Benchmark for PrNi5 (P6/mmm)

Debye temperature: calculated: r2SCAN+D3 395 K; DFT-PBEsol 391 K; PBE+D3 394 K; DFT (LDA) 397 K; vdW-DF-cx 388 K; DFT-PBE 373 K; BEEF-vdW 366 K; B3LYP 332 K; optB88-vdW 369 K; vdW-DF3-opt2 380 K; rev-vdW-DF2 379 K; DFT-r2SCAN 386 K; RPBE 363 K; vdW-DF2 326 K | measured: 334 K (calorimetric)
Heat capacity at 300 K: calculated: r2SCAN, quasi-harmonic to first order, at constant pressure, with the electrons' part, if any 146.4 J/(K mol PrNi5) | measured: 161.2 J/(mol K) (heat capacity, 298.15 K, calorimetry)
Lattice constant c: calculated: r2SCANh 3.918 Å; revPBE+D3 3.921 Å; r2SCAN+rVV10 3.914 Å; DFT-PBEsol 3.921 Å; r2SCAN+D4 3.918 Å; vdW-DF2 4.079 Å; DFT-PBE 3.97 Å; BLYP 4.029 Å; DFT-r2SCAN 3.927 Å; PBE+D3 3.93 Å; optB88-vdW 3.962 Å; revTPSS 3.903 Å; r2SCAN+D3 3.91 Å; DFT (LDA) 3.853 Å | measured: 3.97 Å (D2d); 3.976 Å (CaCu5 type); 3.98 Å (diffraction); 3.972 Å (diffraction)
Volume: calculated: vdW-DF-cx 13.69 Å³/atom; BLYP 15 Å³/atom; DFT-PBEsol 13.15 Å³/atom; rev-vdW-DF2 13.96 Å³/atom; r2SCAN+D3 13.63 Å³/atom; DFT-PBE 14.28 Å³/atom; r2SCANh 13.86 Å³/atom; DFT-r2SCAN 13.86 Å³/atom; optB86b-vdW 13.9 Å³/atom; DFT (LDA) 13.13 Å³/atom; revTPSS 13.54 Å³/atom; r2SCAN+D4 13.73 Å³/atom; rVV10 14.52 Å³/atom; LAK 14.78 Å³/atom | measured: 14.17 Å³/atom (diffraction); 14.12 Å³/atom (diffraction)
Density: calculated: DFT-r2SCAN 8.68 g/cm³; DFT-PBEsol 9.143 g/cm³ | measured: 8.55 g/cm³ (CaCu5 type, X-ray density from lattice constants)
Formation energy: calculated: HSEsol -0.239 eV/atom; DFT-r2SCAN -0.221 eV/atom; r2SCAN+D3 -0.215 eV/atom; B3LYP -0.333 eV/atom; vdW-DF-cx -0.266 eV/atom; DFT (LDA) -0.254 eV/atom; r2SCANh -0.216 eV/atom; optB88-vdW -0.302 eV/atom; revPBE -0.254 eV/atom; vdW-DF3-opt2 -0.286 eV/atom; PBE+D3 -0.242 eV/atom; DFT-PBE -0.255 eV/atom; DFT-PBEsol -0.243 eV/atom; RPBE -0.253 eV/atom | measured: -161 kJ/mol, or -0.278 eV/atom (formation enthalpy, 298 K, uses interpolated dissolution enthalpy for Pr, aluminium solution calorimetry); -160.6 kJ/mol, or -0.2774 eV/atom (formation enthalpy, CaCu5 type)
Band gap: calculated: MGGAC 0.00 eV; DFT-PBEsol 0.00 eV; TASK 0.00 eV | measured: 0 eV (hexagonal, a metal, no gap)
Lattice constant a: calculated: r2SCAN+D4 4.928 Å; DFT-PBE 4.991 Å; AM05 4.9 Å; rVV10 5.017 Å; DFT-PBEsol 4.82 Å; DFT (LDA) 4.858 Å; vdW-DF-cx 4.919 Å; BLYP 5.079 Å; vdW-DF3-opt2 4.945 Å; r2SCAN+rVV10 4.923 Å; revTPSS 4.903 Å; MS2 4.915 Å; DFT-r2SCAN 4.936 Å; revPBE 5.027 Å | measured: 4.958 Å (diffraction)